Calculations on RbSr10SnSb9 [Iba2] with r²SCANh yield a theoretical bandgap energy of 1.24 eV. With DFT-HSE06, we obtain for Ca3Ga2N4 [C2/m] a theoretical bandgap energy of 2.12 eV. Calculations on HgTl2PbCl4 [C2/m] (-3% equibiaxial strain in (100)) with DFT-HSE06 yield a theoretical bandgap energy of 2.36 eV. With DFT-r2SCAN, we obtain for C15 YFe2 [Fd-3m] a theoretical bandgap energy of 0.00 eV. With DFT-HSE06, we obtain for LiO [Immm] a theoretical bandgap energy of 4.24 eV. Experiment gives LiO (P63/mmc) an optical gap of 3.0 eV (powder, 295 K, UV/Vis diffuse reflectance). With DFT-HSE06, we obtain for V6Cr2Mo3In [Immm] (under 3 GPa pressure) a theoretical bandgap energy of 0.00 eV. Calculations on TaRu3 [Pm-3m] (at the lattice parameters of VRu3) with MS-PBEl yield a theoretical bandgap energy of 0.00 eV. With BLYP, we obtain for CrTi2NbN4 [Cm] (up-up-down spin configuration) a theoretical bandgap energy of 0.00 eV.